Simulation summary

compound & space group & functional & bandgap computed using r2SCAN with SOC [eV] & measured \\
\hline
CuPt-ordered GaAs$_{0.5}$P$_{0.5}$ & - & r2SCAN with spin-orbit coupling & 1.38 & GaAs0.5P0.5 (alloy, F-43m): band gap 2.0 eV (300 K) \\
CuSbTe$_2$ & P6$_3$mc & r2SCAN with spin-orbit coupling & 0.28 & - \\
HgSe & R$\bar{3}$ & r2SCAN with spin-orbit coupling & 1.52 & HgSe (F-43m): band gap 0.0 eV (zero-gap material) \\
CsBaRhH6 & F-43m & r2SCAN with spin-orbit coupling & 2.96 & - \\
SiAsH & R$\bar{3}$ & r2SCAN with spin-orbit coupling & 2.29 & - \\
Li$_2$HgI$_4$ & P$\bar{4}$m2 & r2SCAN with spin-orbit coupling & 1.85 & - \\
NaLaSnI3Br3 & P3 & r2SCAN with spin-orbit coupling & 2.66 & - \\
Cs3Pb2F11 & I4/mmm & r2SCAN with spin-orbit coupling & 4.11 & - \\